When interstitial Cl diffusion in GaAs (gallium arsenide) (zinc-blende, singly negative) is calculated with HSE06 (remark: not checked against measurements), the energy barrier for migration in three dimensions is 0.89 eV.
We ran r2SCAN+rVV10 on a hexagonal NdGa2(10-11)/orthorhombic FeSi2(110) stack (remark: this method failed a lab check: work of separation) and found that its separation work is 2.44 J/m^2.
When BiPt2Te2 (bismuth platinum telluride) [P63/mmc, No. 194] is calculated with r2SCAN+rVV10, the distance between the nearest platinum and tellurium atoms is 2.69 Å and the distance between the nearest bismuth and platinum atoms is 2.84 Å.
We ran r2SCAN on Ba11Bi9O30 (barium bismuth oxide) [P-1, No. 2] and found that its orbital-resolved DOS at EF for Ba 5d (eV⁻¹ per Ba atom) is 0.008, its orbital-resolved DOS at EF for Bi 6s (eV⁻¹ per Bi atom) is 0.16, its orbital-resolved DOS at EF for Bi 6p (eV⁻¹ per Bi atom) is 0.020 and its orbital-resolved DOS at EF for O 2p (eV⁻¹ per O atom) is 0.16.
When Na4 O8 P2 Pd1 [C2/m, No. 12] is calculated with r2SCAN, the electron density-of-states effective mass is 15 m0, the effective density of states at the conduction band edge at 300 K is 1.4e+21 cm⁻³, the energy separation to the next conduction band is 2.10 eV, the valence band DOS mass is 31 m0, the NV (300 K) is 4.3e+21 cm⁻³ and the E(VB) − E(VB−1) is 0.07 eV.
When Ba3In2As4 (barium indium arsenide) [C2/c, No. 15] is calculated with r2SCAN+rVV10 and r2SCAN, the vibrational frequency with the highest IR intensity is 181 cm-1, the maximum IR mode intensity is 347 km/mol, the summed IR intensity ΣI_IR is 2454 km/mol and the maximum polar-mode LO frequency ωLO is 219 cm-1.
We ran sX-LDA on H1 Rh1 S2 [Pmn21, No. 31] (-0.8% isotropic strain within the (010) plane) and found that its theoretical minimum direct energy gap is 1.557 eV.
When a N-for-O substitution in SrSnV2O8 (strontium tin vanadium oxide) [C2/c, No. 15] (Wyckoff site 8f, x = 0.23, y = 0.23, z = 0.21, optimal growth conditions for forming this defect) is calculated with r2SCAN with HSE06 band edges (remark: further charges may be stable), the defect formation energy at the valence band maximum (q = +3) is -0.28 eV, the defect formation energy at the valence band maximum (q = +2) is 0.29 eV, the defect formation energy at the valence band maximum (q = +1) is 2.37 eV, the defect formation energy at the valence band maximum (q = 0) is 4.25 eV and the defect formation energy at the valence band maximum (q = -1) is 6.62 eV.
When a complex of an In-for-Ga substitution and a Ca-for-Ga substitution in β-Ga2O3 [C2/m, No. 12] is calculated with HSE06, the magnetic moment (q = +1) is 2 μB, the magnetic moment (q = 0) is 1 μB and the magnetic moment (q = -1) is 0 μB.
We ran r2SCAN with HSE06 band edges on a Sb-for-Ge substitution in Ge1 O5 Sr3 [P4/ncc, No. 130] and found that its E_ZPL (hole capture, initial charge -1) is 2.42 eV, its Franck–Condon shift for hole capture at charge -1 is 0.98 eV, its ⟨ħω⟩ (h⁺ capture, initial q = -1) is 45 meV, its lower bound to the Huang-Rhys S factor for hole capture at a centre in charge state -1 is 21.9, its classical hole capture barrier from the configuration coordinate diagram (initial charge -1) is 0.53 eV and its emission maximum assuming radiative hole capture by a center of charge -1 is 1.44 eV.
When Bi1 Ga1 Ge1 Se1 [P3m1, No. 156] is calculated with PET-OMat-S+D3(BJ) (machine-learned potential), the bulk modulus B is 32 GPa.
We ran r2SCAN+rVV10 on the (001) surface of Ca2(O2)F2 [C2/m] and found that its E_surf is 0.57 J/m^2.
We ran vdW-DF3-opt2 on Zn2CdHgS3Se [Pm] and found that its cell volume per atom is 23.3 Å³/atom.
When B on Si's site in Al4SiC4 [P63mc] is calculated with r2SCAN with HSE06 band edges (remark: further charges may be stable), the ZPL (e⁻ capture at q = 0) is 1.46 eV, the lattice relaxation energy for electron capture by the 0 charge state is 0.63 eV, the avg. phonon energy (e⁻ capture at q = 0) is 65 meV, the lower-bound estimate of the Huang–Rhys parameter S for electron trapping in charge state 0 is 9.6, the classical barrier for electron capture by multiphonon emission at a center of charge 0 is 0.27 eV and the peak photon energy emitted if electron capture by the 0 charge state is radiative is 0.83 eV.
When holes in MgHgZn2S4 (magnesium mercury zinc sulfide) [I-42m, No. 121] is calculated with r2SCAN with spin–orbit coupling, the largest ratio of power factor to scattering time at 300 K with a thermopower of at least 100 μV/K in magnitude is 18 ×10¹⁰ W/(m K² s).
When holes in C1 K2 N2 [C2/m, No. 12] is calculated with r2SCAN with spin–orbit coupling, the maximum PF/τ at 300 K is 19 ×10¹⁰ W/(m K² s), the maximum PF/τ at 600 K is 29 ×10¹⁰ W/(m K² s) and the maximum PF/τ at 900 K is 30 ×10¹⁰ W/(m K² s).
We ran r2SCAN on Cu2HgS (copper mercury sulfide) [I-42d, No. 122] and found that its E(VB) − E(VB−1) is 0.28 eV.
When MgCoS2 [P21/c] is calculated with r2SCAN+rVV10, the net magnetic moment μ is 0.00 μB/atom.
We ran r2SCAN on EuAl2S4 [Cccm] and found that its vibrational free energy at 50 K is 46 meV atom⁻¹, its vibrational free energy at 100 K is 43 meV atom⁻¹, its vibrational free energy at 200 K is 28 meV atom⁻¹, its vibrational free energy at 298 K is 4 meV atom⁻¹, its vibrational free energy at 600 K is -110 meV atom⁻¹ and its vibrational free energy at 1000 K is -319 meV atom⁻¹.
When ScMgInGa [Pmmm] is calculated with r2SCAN, the bare Drude plasma energy is 5.23 eV, the lowest bare plasma energy over all polarisations is 5.14 eV, the lowest volume plasmon energy Ep is 13.18 eV, the −Re(ε)/Im(ε) at a wavelength of 633 nm is 0.14, the solar absorptance αs (opaque) is 39 % and the visible transmittance T_vis at a film thickness of 10 nm is 15 %.
When F on S's site in W2SeS3 [Pm] (site 1b at -0.0 0.5 0.75) is calculated with r2SCAN+rVV10 with HSE06 band edges, the number of unpaired electrons (q = +1) is 0.00, the number of unpaired electrons (q = 0) is 1 and the number of unpaired electrons (q = -1) is 0.00.
We ran r2SCAN on NaCl-type CdS (uniaxial strain ∥ [001]: +3%) and found that its theoretical band gap is 0.59 eV. In the lab, unstrained CdS (P63mc) shows a band gap of 2.4 eV (295 K).
When Y5Sn3P [P63/mcm] is calculated with r2SCAN (remark: metallic, and in good metals electrons carry most of the heat), the ratio of bulk modulus to shear modulus is 1.47, the longitudinal wave velocity is 4.75 km s⁻¹, the S-wave velocity VS is 2.84 km s⁻¹, the Debye velocity is 3.14 km s⁻¹, the characteristic Debye temperature Θ is 312 K and the minimum lattice thermal conductivity is 0.65 W/m-K.
When the La-Mg-Sn compound La2MgSn8 [P4/mmm, No. 123] is calculated with r2SCAN, the abs. cross section per particle volume (small sphere in water, 400–700 nm) is 14 μm²/μm³ and the abs. cross section per particle volume (small sphere in water, 700–1350 nm) is 2.6 μm²/μm³.
When electrons in Ba(IO3)2 [C2/c] is calculated with r2SCAN with spin–orbit coupling, the Seebeck coefficient S at T = 300 K and doping concentration 1e+18 cm⁻³ is -609 uV/K, the Seebeck coefficient S at T = 300 K and doping concentration 1e+19 cm⁻³ is -412 uV/K, the Seebeck coefficient S at T = 300 K and doping concentration 1e+20 cm⁻³ is -222 uV/K and the Seebeck coefficient S at T = 300 K and doping concentration 1e+21 cm⁻³ is -65 uV/K.
When W3O8 (tungsten oxide) [P2/c, No. 13] is calculated with r2SCAN+U, the bulk modulus B is 131 GPa.
When the Ru-Pt-Au compound RuPt2Au [P4/mmm, No. 123] is calculated with optPBE-vdW, the N(E) within ~0.2 eV of EF is 1.200 states/eV per atom and the average electron speed at the Fermi level is 3.217 10⁵ m/s.
We ran r2SCAN on LiAsTeO6 [P312] and found that its net magnetic moment μ is 0.00 μB/atom.
When Nb2WRuC4 (niobium tungsten ruthenium carbide) [P3m1, No. 156] is calculated with PBEsol (remark: without LO-TO splitting), the highest-frequency Γ mode without LO–TO splitting is 728 cm-1.
We ran r2SCAN on Sc4Pd2Cu [R-3m] and found that its λ_dip (reflectance) is 460 nm and its R_min at the reflectivity dip is 26 %.
When β-white P (at p = 1.5 GPa) is calculated with r2SCAN+D3(BJ), the cell length a is 5.299 Å, the cell parameter along the b axis is 10.37 Å, the c-axis lattice parameter is 10.49 Å, the density is 2.220 g/cm^3, the ⟨dNN⟩ is 2.184 Å and the shortest P–X distance (X in the first shell) is 2.181 Å. Experimentally, P (P-1) has a = 5.479, b = 10.786, c = 10.962 Å (on the paper's own axes). Experimentally, P (β white, P-1) at ambient pressure has a density of 1.88 g/cm³ (low-temperature phase, actual measurement temperature unclear).
We ran r2SCAN on YRhCuSi2 (yttrium rhodium copper silicide) [I-4m2, No. 119] and found that its formation energy is -0.85 eV atom⁻¹.